Task: estimate the r2SCAN+U result for tetragonal Bi₂FeO₆ (P4₂/mnm, No. 136).
Answer: K_0 156 GPa

Q: What does r2SCAN+DMFT at 600 K with a fixed double counting, paramagnetic give for cubic MnCo₄Al₃ (Im3̄m, No. 229) (double counting: fixed, kelvin: 600)?
A: The DMFT spectral gap in the paramagnetic state is 0.0 eV, the largest dynamically screened local magnetic moment along a single axis in the paramagnetic phase (DMFT) is 3.16 μB and the maximum root-mean-square z component of the instantaneous local moment in DMFT is 3.40 μB.

Q: What does PET-MAD-S 1.6 (machine-learned potential) give for tetragonal InP (P4₂/mnm, No. 136)?
A: The volume is 27.1 A^3/atom.
As measured, InP (F-43m) has a volume of 25.41 Å³/atom (diffraction).

Task: estimate the r2SCAN+rVV10 result for triclinic C₂H₈ONI (P1̄, No. 2).
Answer: square root of the per-axis mean-square displacement (MSD) of C at 0 K 0.076 Å, square root of the per-axis mean-square displacement (MSD) of H at 0 K 0.146 Å, square root of the per-axis mean-square displacement (MSD) of O at 0 K 0.081 Å, square root of the per-axis mean-square displacement (MSD) of N at 0 K 0.077 Å and square root of the per-axis mean-square displacement (MSD) of I at 0 K 0.053 Å

Q: What does SCAN give for monoclinic Mg₂CdZnTe₄ (Cm, No. 8) (+0.75% strain applied along the [010] axis)?
A: The calculated bandgap energy is 1.79 eV.

Q: What does r2SCAN+rVV10 give for orthorhombic K₂ZnCl₄ (Pnma, No. 62)?
A: The energy spacing of the two uppermost valence bands is 0.00 eV.

Q: What does r2SCAN with hybrid band edges give for a film of a-Be₀.₉Mg₀.₁O on GaN (remark: a learned potential made the glass)?
A: The hole tunneling barrier is 1.749 eV.

Q: What does DFT (r2SCAN) give for tetragonal RhTaO₄ (I4₁md, No. 109)?
A: The n (E ⊥ c) is 2.726 and the index of refraction for c-polarized light is 2.805.